Formula & Symmetry & Case & Theory & Remark & Theoretical energy gap [eV] & experiment \\
\hline
triclinic AsGeP & P1, #1 & - & r2SCAN+rVV10 & - & 0.39 & - \\
monoclinic Na₂CeMnCl₈ & P2/m, #10 & - & hybrid DFT (HSE06) & - & 1.50 & - \\
orthorhombic GaMgS$_{4}$Sc & Imma, #74 & - & hybrid DFT (HSE06) & - & 1.40 & - \\
orthorhombic In$_{5}$P$_{3}$Te$_{3}$ & Pmm2, #25 & - & hybrid DFT (HSE06) & - & 0.31 & - \\
C14H15NO5S & Cc & - & hybrid DFT (HSE06) & - & 3.64 & - \\
RaYbSi4N7 & P63mc & - & hybrid DFT (HSE06) & - & 3.54 & - \\
TlCuFe2Se2S2 & C2/m & - & DFT (r2SCAN) & - & 0.69 & - \\
wurtzite cadmium monosulfide & - & -1% [0001] uniaxial strain & WC & - & 1.04 & unstrained CdS (P63mc): band gap 2.42 eV \\
triclinic Ag$_{8}$Al$_{7}$O$_{16}$Sb & P1, #1 & - & r2SCANh & - & 2.32 & - \\
orthorhombic AsCu$_{3}$S$_{3}$Se & Aem2, #39 & - & hybrid DFT (HSE06) & doubtful & 0.41 & - \\
Sr3CaIrO6 & R-3c & - & hybrid DFT (HSE06) & - & 1.35 & - \\
tetragonal ordered GeS$_{0.25}$Se$_{0.5}$Te$_{0.25}$ & P4/mmm, #123 & - & revTPSS & - & 0.00 & - \\